DFT results

At the r2SCAN level, YbCdPb (space group P-62m, hexagonal) shows a heat of formation of -0.47 eV per atom.

At the optB86b-vdW level, Bi2InAlSe6 (space group R3m) shows a heat of formation of -0.49 eV per atom.

According to rev-vdW-DF2, chalcopyrite ZnSiP<sub>2</sub> (space group I-42d, tetragonal) has a heat of formation of -0.33 eV per atom. Experimentally, ZnSiP2 (I-42d) has a formation enthalpy of -123.9 kJ/mol, or -0.321 eV/atom.

At the HSE06+D3 level, LaTeCl (space group P4/nmm, tetragonal) shows a heat of formation of -2.33 eV per atom.

At the r2SCAN level, La2AlO3N (space group Cmcm) shows a heat of formation of -3.04 eV per atom.

According to PBE, ordered Mg<sub>0.25</sub>Zn<sub>0.75</sub>O (space group P-43m, cubic) has a heat of formation of -1.74 eV per atom.

At the r2SCAN+U+rVV10 level, RbVBr3 (space group P63/mmc) shows a heat of formation of -1.56 eV per atom.

At the r2SCAN level, YNi<sub>3</sub>Al<sub>2</sub> (space group P6/mmm, hexagonal) shows a heat of formation of -0.60 eV per atom.

According to r2SCAN, CaPt2Si2 (space group P4/nmm) has a heat of formation of -1.01 eV per atom.

At the r2SCAN+rVV10 level, ZnNiS<sub>2</sub> (space group Pc, monoclinic) shows a heat of formation of -0.63 eV per atom.

According to r2SCAN, Li<sub>2</sub>SeO<sub>4</sub>·H<sub>2</sub>O (space group P2<sub>1</sub>, monoclinic) has a heat of formation of -1.41 eV per atom. In the lab, it shows a formation enthalpy of -1419 kJ/mol for Li2H2SeO5, or -1.471 eV/atom (298.15 K, National Bureau of Standards evaluation of thermochemical measurements).

According to r2SCAN, Si<sub>15</sub>N<sub>19</sub> (space group C2/m, monoclinic) has a heat of formation of -1.22 eV per atom.

According to r2SCAN+D4, cooperite (PtS) has a heat of formation of -0.55 eV per atom. In experiments on it, the formation enthalpy is -81.6 kJ/mol (cooperite).

According to RPBE, ScTaO4 (space group P-4m2) (remark: doubtful: it includes the strain energy of another functional's geometry) has a heat of formation of -3.02 eV per atom.

At the r2SCAN level, Na<sub>8</sub>PdBi<sub>7</sub>Sb<sub>2</sub> (space group Pm, monoclinic) shows a heat of formation of -0.38 eV per atom.

According to r2SCAN+rVV10, TlCu<sub>2</sub>I<sub>3</sub> (space group Cmcm, orthorhombic) has a heat of formation of -0.35 eV per atom.

At the r2SCAN level, NiRhBiTe (space group P3m1, trigonal) shows a heat of formation of -0.17 eV per atom.

According to r2SCAN+U, Li<sub>2</sub>Mn<sub>5</sub>O<sub>11</sub> (space group C2/m, monoclinic) has a heat of formation of -1.91 eV per atom.

At the r2SCAN level, Pd<sub>5</sub>GaPb (space group P4/mmm, tetragonal) shows a heat of formation of -0.40 eV per atom.

At the PBE level, SrCaPt (space group F-43m) shows a heat of formation of -0.69 eV per atom.

At the r2SCAN level, BeBCN<sub>3</sub> (space group P2<sub>1</sub>, monoclinic) shows a heat of formation of -0.82 eV per atom.

At the r2SCAN level, LiMnO<sub>3</sub> (space group Cc, monoclinic) shows a heat of formation of -1.73 eV per atom.

According to r2SCAN, RhNbO<sub>4</sub> (space group I4<sub>1</sub>md, tetragonal) has a heat of formation of -2.07 eV per atom.

At the r2SCAN+U level, BaMgO<sub>2</sub> (space group P4/mmm, tetragonal) shows a heat of formation of -2.62 eV per atom.

According to r2SCAN, TaRu<sub>2</sub>B<sub>2</sub> (space group P3<sub>1</sub>, trigonal) has a heat of formation of -0.52 eV per atom.

According to r2SCAN+rVV10, Li<sub>3</sub>PS<sub>4</sub> (space group I-43m, cubic) has a heat of formation of -1.01 eV per atom.

According to r2SCAN, NaCaBi (space group F-43m, cubic) has a heat of formation of -0.84 eV per atom.

At the PBE level, Cu3Au-type Pd<sub>3</sub>Sn shows a heat of formation of -0.50 eV per atom.

According to r2SCAN+U, Fe<sub>4</sub>O<sub>5</sub> (space group C2/m, monoclinic) has a heat of formation of -1.56 eV per atom.

According to rev-vdW-DF2, AcSbTe<sub>2</sub> (space group Amm2, orthorhombic) has a heat of formation of -0.91 eV per atom.

According to r2SCAN+rVV10, VCl<sub>2</sub>F<sub>2</sub> (space group I4/mmm, tetragonal) has a heat of formation of -2.28 eV per atom.

At the PBEsol level, Mo<sub>2</sub>CGe (space group P-6m2, hexagonal) shows a heat of formation of -0.07 eV per atom.